Rh2O3(II)-type In₂O₃, O vacancy defect (v(O)), on the 4c site with fractional coordinates (0, 0.96, 0.25)
functional: DFT-HSE06
remark: further charges may be stable
(2+/+) thermodynamic transition level above the valence band edge: 2.42 eV
(2+/+) thermodynamic transition level below the conduction band edge: 0.06 eV
(+/0) thermodynamic transition level above the valence band edge: 2.46 eV
(+/0) thermodynamic transition level below the conduction band edge: 0.01 eV

Pnma GeSe(100) on I4/mmm Rb2HgO2(110)
functional: r²SCAN+rVV10 with HSE06 band edges
valence band offset of GeSe with respect to Rb₂HgO₂: 2.51 eV
conduction band offset of GeSe with respect to Rb₂HgO₂: 0.452 eV

Sr3Sn2O7 in Cmcm, C substituting for O (site 1 of 4), 1 in 14
functional: DFT-r2SCAN
cell spin magnetic moment: 2 μB
largest local spin magnetic moment μ_spin: 1.251 μB

GaAgKF₆ in C2, No. 5
functional: DFT-r2SCAN
principal EFG component Vzz at the Ga site: 3.47 ×10²¹ V/m²
EFG asymmetry (Ga): 0.47
Ga NQCC (absolute value): 14.4 MHz
max. NQR freq. (Ga): 7.44 MHz

Sn₃AlLa₄ in Pmm2, No. 25, Sn-119 Moessbauer spectrometry
functional: DFT-r2SCAN
mean isomer shift δ with respect to CaSnO₃ or SnO₂: 1.92 mm/s

Cr₂BaSe₄ in Pmmn, No. 59
functional: r²SCAN+rVV10
average volume of barium atoms by Bader partitioning: 29.8 Å^3
average volume of chromium atoms by Bader partitioning: 10.7 Å^3
average volume of selenium atoms by Bader partitioning: 32.0 Å^3

Os₂O₅ in C2/m, No. 12
functional: DFT-HSE06
lowest ω_opt(Γ) (< 0 if imaginary): 146.8 cm⁻¹

CuSnCl3 in Pm
functional: DD-r²SCANH
calculated Eg (direct): 4.025 eV

SnCdAg₂STe₃ in Cc, No. 9
functional: DFT-r2SCAN
relative energy vs. the Cm ordering with 67% heteroatomic pairs: 0.890 meV per atom

ScIn2 in Cmmm
functional: DFT-r2SCAN
shear modulus: 40.8 GPa
modulus of elasticity: 102 GPa
Poisson's ratio ν: 0.25
D_calc: 6.73 g/cm³
hydrostatic bulk modulus: 68.5 GPa
elastic anisotropy index Aᵁ: 0.07

InAuS₂ in P2₁, No. 4
functional: r²SCAN+rVV10
formation energy per atom: -0.45 eV/atom

Mo₁₀Ag₆O₃₃ in P1̄, No. 2, Mo vacancy defect (v(Mo)), crystallographic site 2i, (x, y, z) = (0.18, -0.0, 0.68)
functional: DFT-HSE06
remark: further charges may be stable
(3-/4-) thermodynamic transition level above the valence band edge: 2.64 eV
(3-/4-) thermodynamic transition level below the conduction band edge: 0.48 eV
(4-/6-) thermodynamic transition level above the valence band edge: 2.80 eV
(4-/6-) thermodynamic transition level below the conduction band edge: 0.32 eV

CuIrCaSi₂ in I4̄m2, No. 119
functional: DFT-r2SCAN
hyperbolic bandwidth: 0.00 eV
average interband ε₂ between 800 and 2500 nm: 37

fcc cobalt(111) covered by BaNb₄O₆(001)
functional: r²SCAN+rVV10
work of separation (WoS): 1.74 J m-2
shortest nearest-neighbour distance across the interface: 2.15 Å
Φ(BaNb₄O₆) − Φ(Co): -1.95 eV

ScI₃ in R3̄, No. 148
functional: r²SCAN+rVV10
magnetic moment per atom: 0.00 μ_B/atom

Ga₃Fe₃Mn₂ in Pmmm, No. 47
functional: DFT-r2SCAN
formation energy per atom: -0.13 eV/atom

TiHfLi₄O₆ in C2, No. 5
functional: DFT-r2SCAN
volume: 9.5 Å³/atom

monoclinic Cu₂SiS₃
functional: r²SCAN + spin-orbit coupling
remark: The undoped crystal's own electrons and holes change the coefficient by 10 μV/K or more up to 10¹⁹ per cm³ at 900 K, and the second set's often at heavier doping and lower temperature too. Those values hang on the gap, and on giving electrons and holes the same relaxation time. r2SCAN usually makes a gap too narrow. HSE06 gives these bands a gap of 1.75 eV
intrinsic Seebeck coefficient at 600 K: -271 μV K⁻¹
intrinsic Seebeck coefficient at 900 K: -241 μV K⁻¹

Ir₃LaB₂ in P6/mmm, No. 191
functional: DFT-r2SCAN
per-atom electron population of the occupied La(5d) states: 2.2
La 5d-band center vs. EF (occupied states): -3.61 eV
per-atom electron population of the occupied La(4f) states: 0.3
La 4f-band center vs. EF (occupied states): -2.44 eV
per-atom electron population of the occupied Ir(5d) states: 7.8
Ir 5d-band center vs. EF (occupied states): -3.66 eV

SrGe₇P₁₂ in R3̄, No. 148, absolute temperature 300 K
functional: DFT-r2SCAN
cutoff frequency for 50% of the phonon heat transport: 101 cm⁻¹
cutoff frequency for 90% of the phonon heat transport: 172 cm⁻¹

Hf₂ScCaN₄ in Imma, No. 74
functional: DFT-r2SCAN
principal EFG component Vzz at the Ca site: 1.11 ×10²¹ V/m²
EFG asymmetry (Ca): 0.35
Ca NQCC (absolute value): 1.10 MHz
max. NQR freq. (Ca): 0.232 MHz
principal EFG component Vzz at the Sc site: 0.80 ×10²¹ V/m²
EFG asymmetry (Sc): 0.42

BiPd₂Y in Pm3̄m, No. 221
functional: DFT-r2SCAN
volume: 21.2 Å³/atom

La₂Sb in I4/mmm, No. 139, +1.2% (001) biaxial strain
functional: DFT-r2SCAN
a: 4.710 Å
c-axis length: 18.16 Å
D_calc: 6.585 g/cm³
average nearest-neighbour interatomic distance: 3.332 Å
minimum distance from Sb to its nearest neighbors: 3.332 Å
distance from antimony to the furthest atom in its first coordination sphere: 3.442 Å
observed: unstrained La2Sb (I4/mmm): a = 4.629, c = 18.098 Å (diffraction), density 6.87 g/cm³ (298 K, X-ray density)

BiAm₃ in P6₃/mmc, No. 194
functional: r²SCAN+rVV10
per-atom electron population of the occupied Bi(6p) states: 3.2
Bi 6p-band center vs. EF (occupied states): -2.92 eV

CuTmAs₂ in P4/nmm, No. 129
functional: DFT-r2SCAN
(1/ρ)(dρ/dT) at 300 K: 0.35 % per K
volume resistivity at 77 K: 4.8 μΩ·cm
8 nm wire resistivity at 300 K along the best of three axes: 36 μΩ·cm
current-weighted electron mean free path at 300 K: 11 nm
Drude momentum relaxation time at 300 K: 6.6 fs
electron thermal conductivity ke at 300 K (WF law): 29 W/m-K

HfCo4Pd in F-43m
functional: DFT-r2SCAN
magnetic moment per atom: 1.05 μ_B/atom

zinc telluride (100) covered by neodymium oxychloride (001)
functional: r²SCAN+rVV10
work of separation (WoS): 0.195 J m-2
shortest nearest-neighbour distance across the interface: 2.92 Å
potential step due to the interface dipole: -0.379 eV

UK₂Cs₃O₆ in C2/m, No. 12
functional: DFT-r2SCAN
net spin moment μS from a spin-orbit calculation: 0.83 μB per formula unit

SnV2O6 in C2/c
functional: DFT-HSE06
calculated electronic band gap: 1.32 eV

RhPd2In4 in I4/mmm
functional: SOGGA
DOS near EF (about ±0.4 eV): 0.490 states/eV per atom

Zn₄Ag₄Sc₃ in Immm, No. 71
functional: DFT-r2SCAN
ρλ figure of merit along the worst transport axis: 31.8 ×10⁻¹⁶ Ω m²

In₂F₃ in C2/m, No. 12
functional: G0W0+BSE
binding energy of the lowest Q = 0 exciton: 0.497 eV
energy of the first bright exciton: 3.062 eV
optical reflectance for 589 nm light: 14.60 %
real refractive index (589 nm): 2.237